Simulation summary

| Crystal | Symmetry | System | Method | Remark | Result | experiment |
|---|---|---|---|---|---|---|
| CoCu2 intermetallic | C2/m | keeping the IrCu2 lattice | PBEsol | - | magnetic moment 0.57 μB per atom | - |
| LaZnGa3 intermetallic | I-4m2 | - | r2SCAN | - | volume 19.8 Å³ per atom | - |
| CaCdZnSb2 (calcium cadmium zinc antimonide) | P3m1 | temperature: 300 | r2SCAN | - | lattice thermal conductivity along c at 300 K by the Boltzmann equation in r2SCAN 0.61 W/(m K) | - |
| KGaMo2O8 (potassium gallium molybdenum oxide) | C2/c | - | HSE06 | - | computed band gap 5.38 eV | - |
| RbTiF5 (rubidium titanium fluoride) | Imma | (130) facet | r2SCAN | - | surface energy 0.20 J/m² | - |
| LaZnFeSnO6 | Pc | - | r2SCAN+U | - | energy above hull 120 meV/atom; density 6.39 g/cm³; formation energy with spin-orbit coupling -2.245 eV/atom | - |
| GeNb3C3Sn | R3m | - | PBEsol | - | lowest optical phonon at the zone centre (negative if imaginary) -38.05 cm⁻¹ | - |
| V2Ir3Hg intermetallic | P4/mmm | - | r2SCAN | - | density of states within about 0.2 eV of the Fermi level 0.912 states/eV per atom | - |
| TaMoCo2 intermetallic | Cmmm | - | r2SCAN | - | phonon-limited resistivity at 300 K 16.4 μΩ cm | - |
| La5As2O10Cl | C2/m | - | r2SCAN | - | formation energy -3.12 eV per atom | - |
| spinel MnRh2O4 | - | - | r2SCAN+U | - | magnetic moment 0.00 μB per atom | - |
| VWIr3 intermetallic | P-1 | - | r2SCAN | - | plasma frequency 3.75 eV; rms Fermi velocity 3.24 ×10⁵ m/s; resistivity times mean free path 12.7 ×10⁻¹⁶ Ω m²; lowest plasma frequency 3.32 eV; highest plasma frequency 4.28 eV; resistivity times mean free path along best axis 10.1 ×10⁻¹⁶ Ω m² | - |
| Ba3YN3 | Cmc21 | - | r2SCAN+rVV10 | - | formation energy -0.99 eV per atom | - |
| bismuthinite (bismuth sulfide) | - | - | revPBE+D3 | - | bulk modulus 48 GPa | bulk modulus = 36.6 GPa (pressure-volume equation of state) |
| Fr2TlF3 | Cmcm | - | r2SCAN | - | rms displacement along one axis at 298 K (Fr) 0.155 Å; rms displacement along one axis at 298 K (Tl) 0.151 Å; rms displacement along one axis at 298 K (F) 0.189 Å | - |
| FeRhIr intermetallic | I4mm | 193Ir Mössbauer spectrum | r2SCAN | - | isomer shift against Ir metal (Ir) 0.53 mm/s | - |
| Na2BaBiH (sodium barium bismuth hydride) | P4/mmm | - | r2SCAN + SOC | - | r2SCAN gap with the coupling 0.00 eV | - |
| LaMnAl11 intermetallic | C2/m | - | r2SCAN | - | elastic constant (C11) 149 GPa; elastic constant (C12) 47.2 GPa; elastic constant (C13) 57.2 GPa; elastic constant (C22) 159 GPa; elastic constant (C23) 59.5 GPa; elastic constant (C33) 113 GPa | - |
| amorphous Ge23Sb22In6Se49 | - | - | r2SCAN+rVV10 | a learned potential made the glass; this method failed its lab check; its conductivities tend to be low | Allen-Feldman thermal conductivity (100 K) 0.157 W/(m K); Allen-Feldman thermal conductivity (150 K) 0.167 W/(m K); Allen-Feldman thermal conductivity (200 K) 0.170 W/(m K); Allen-Feldman thermal conductivity (250 K) 0.172 W/(m K); Allen-Feldman thermal conductivity (400 K) 0.175 W/(m K); Allen-Feldman thermal conductivity (500 K) 0.175 W/(m K) | - |
| Tl2MoO2F4 | Ama2 | - | r2SCAN + SOC | - | valence spin splitting 0.00 meV; conduction spin splitting 0.00 meV | - |
| Ag2ZnSiSTe3 | Cm | - | PET-OMAD-S (machine-learned potential) | - | shear modulus (Hill average) 15.88 GPa; Young's modulus (Hill average) 43.08 GPa; Poisson's ratio (Hill average) 0.357; longitudinal speed of sound in a polycrystal 3.555 km/s; transverse speed of sound in a polycrystal 1.678 km/s; elastic Debye temperature 188.2 K | - |
| W2CrMn intermetallic | Fm-3m | keeping the Nb2CrMn lattice | SCAN | - | magnetic moment 0.43 μB per atom | - |
| Cd3Zn3SeTe5 | P3m1 | - | PET-MAD-S 1.6+D3(BJ) (machine-learned potential) | - | elastic constant C44 13.97 GPa; Poisson's ratio (Hill average) 0.329; longitudinal speed of sound in a polycrystal 3.449 km/s; transverse speed of sound in a polycrystal 1.743 km/s; elastic Debye temperature 186.8 K | - |
| CaTiSiO5 | C2/c | - | r2SCAN | without LO-TO splitting | highest zone-center phonon 990 cm⁻¹ | - |
| SrCu2O4 (strontium copper oxide) | I4_1/a | - | r2SCAN | - | lowest optical phonon at the zone centre (negative if imaginary) 143.5 cm⁻¹; mean lattice thermal conductivity at 300 K 13.98 W/(m K); lattice thermal conductivity across the c axis at 300 K 13.74 W/(m K); lattice thermal conductivity along the c axis at 300 K 14.45 W/(m K); mean lattice thermal conductivity at 300 K with a single isotope of each element 14.07 W/(m K) | - |
| In4P3Sb | Pmm2 | - | PET-OMat-S (machine-learned potential) | - | elastic Debye temperature 255.9 K | - |
| HfTa4Ru5 intermetallic | P4/mmm | 99Ru Mössbauer spectrum | r2SCAN | - | mean isomer shift against Ru metal 0.00 mm/s | - |
| lanthanum copper oxyselenide | P4/nmm | r2SCAN-optimized structure | an optimally tuned hybrid with spin-orbit coupling | - | computed least direct gap 2.99 eV | band gap = 2.8 eV (ZrCuSiAs type) |
| Zr3Ti2TaN6 (zirconium titanium tantalum nitride) | C2/m | - | r2SCAN | - | daylight through a 10 nm film 55 %; width of hyperbolic range 0.00 eV; mean interband ε2 from 800 to 2500 nm 18 | - |
| Cu2GaBO4 | I-4 | - | r2SCAN | - | volume 9.8 Å³ per atom | - |
| BaCu7HgIn7O16 | C2/m | - | HSE06 | - | formation energy -1.22 eV per atom | - |
| L12 TiPd3 | Pm-3m | +1.5% uniaxial strain along [111] | HSE06 | - | lowest optical phonon at the zone centre (negative if imaginary) 111.2 cm⁻¹ | - |